Computed values

HSE06 predicts that Cl3 Cs1 Hg1 (space group P4/mbm) has a calculated least direct gap of 3.11 eV, a density of 4.45 g/cm³ and an energy above competing phases of 15 meV/atom.

HSE06 gives CdCrO₄ (cadmium(II) chromate) (space group I4₁/amd) a calculated least direct gap of 3.54 eV.

HSE06 predicts that Ag2 Ga1 In1 Se4 (space group I4̄) has a calculated least direct gap of 1.17 eV, a density of 5.57 g/cm³ and an energy above competing phases of 1 meV/atom. Experiment gives AgGa0.5In0.5Se2 (alloy, I-42d) a band gap of 1.4 eV (optical transmission edge).

r²SCAN gives Ba2NiPdH6 (space group I4/mmm) (no spin) a calculated least direct gap of 0.54 eV.

HSE06 predicts that Al2 Mg2 N4 Sr1 (space group Cm) has a calculated least direct gap of 3.81 eV.

HSE06 gives Lu1 Se2 Tl1 (space group P6₃/mmc) a calculated least direct gap of 2.72 eV.

HSE06 gives NaBaCoH6 (space group P4/nmm) a calculated least direct gap of 4.17 eV.

HSE06 predicts that GeCl₂ (germanium(II) chloride) (space group C2/c) has a calculated least direct gap of 2.91 eV.

HSEsol predicts that CsPbBr3 (space group Cmcm) has a calculated least direct gap of 3.53 eV, a density of 5.14 g/cm³ and an energy above competing phases of 6 meV/atom. Experiment gives CsPbBr3 (orthorhombic, Pnma) a density of 4.86 g/cm³.

HSE06 gives Al2 Cs3 Lu1 O6 (space group Fdd2) a calculated least direct gap of 5.28 eV, a density of 5.32 g/cm³ and an energy above competing phases of 23 meV/atom.

r2SCAN+U predicts that Cs1 Ni1 O2 (space group I4̄2d) has a calculated least direct gap of 1.80 eV.

HSE06 gives RbMn2AlO6 (space group P2/m) a calculated least direct gap of 3.78 eV.

HSE06 gives O7 S1 Ti2 (space group F222) a calculated least direct gap of 4.46 eV.

HSE06 gives Na3NbO4 (space group C2/m) a calculated least direct gap of 5.70 eV, a density of 3.84 g/cm³ and an energy above competing phases of -94 meV/atom. Experimentally, it has a density of 3.84 g/cm³ (form A, monoclinic, X-ray density, Z = 8, X-ray powder diffraction).

r2SCAN+rVV10 gives Cs4 Fe1 S5 (space group Cmmm) a calculated least direct gap of 0.52 eV.

HSE06+D3 predicts that Rb2P2S6 (space group Immm) has a calculated least direct gap of 2.75 eV, a density of 2.76 g/cm³ and an energy above competing phases of -65 meV/atom.

HSE06 gives Au3 Cl6 Sc1 (space group R3̄) a calculated least direct gap of 2.81 eV and a calculated band gap with spin-orbit coupling of 2.48 eV.

r²SCAN gives Ba1 O5 Te2 (space group P2₁2₁2₁) a calculated least direct gap of 3.70 eV.

r2SCAN+rVV10 predicts that Br1 Cu2 I1 (space group P4/nmm) has a calculated least direct gap of 1.33 eV.

HSE06 gives Rb₄SiO₄ (rubidium orthosilicate) (space group P4₂/nmc) a calculated least direct gap of 4.73 eV.

HSE06 predicts that F2 O3 Si2 (space group Fdd2) has a calculated least direct gap of 7.88 eV.

r²SCAN gives tetragonal potassium tetrahydroborate a calculated least direct gap of 6.57 eV.

HSE06 predicts that RbScW₂O₈ (rubidium scandium double tungstate) (space group P3̄m1) has a calculated least direct gap of 5.82 eV.

HSE06 predicts that Cu1 P2 Sc1 Zn1 (space group P3m1) has a calculated least direct gap of 1.09 eV.

HSE06 predicts that Ni3 P4 Th3 (space group I4̄3d) has a calculated least direct gap of 1.65 eV.

HSE06 predicts that BiAsO4 (space group I41/a) has a calculated least direct gap of 4.58 eV.

r²SCAN gives La2 Li1 O6 Ta1 (space group R3̄) a calculated least direct gap of 4.55 eV.

HSE06 gives I6 O1 Sr4 (space group P6₃mc) a calculated least direct gap of 4.79 eV and a calculated band gap with spin-orbit coupling of 4.57 eV.

HSE06 gives Cd1 La2 O6 Sn1 (space group P2₁/c) a calculated least direct gap of 4.20 eV and a calculated band gap with spin-orbit coupling of 4.19 eV.

HSE06 predicts that Al1 Ga1 In2 O6 (space group P6̄m2) has a calculated least direct gap of 3.90 eV, a density of 6.29 g/cm³ and an energy above competing phases of 21 meV/atom.

HSE06 gives B1 K3 P2 (space group C2/c) a calculated least direct gap of 2.59 eV.

HSE06+D3 gives hexagonal gallium(II) telluride (space group P6₃/mmc) a calculated least direct gap of 1.46 eV and a density of 5.68 g/cm³. In the lab, GaTe (P63/mmc) shows a smallest direct gap of 1.45 eV (film, optical transmission). In the lab, GaTe (monoclinic, C2/m) shows a density of 5.44 g/cm³.